Simulation summary

gadolinium aluminate perovskite, pH: 7 by a Pourbaix diagram (r2SCAN, with tabulated energies of ions and oxides) => ΔG_pbx (pH 7, 0 V) 0.08 eV atom⁻¹, dissolved plus gaseous atom fraction on an O- and H-free basis (pH = 7, E = 0 V) 50 %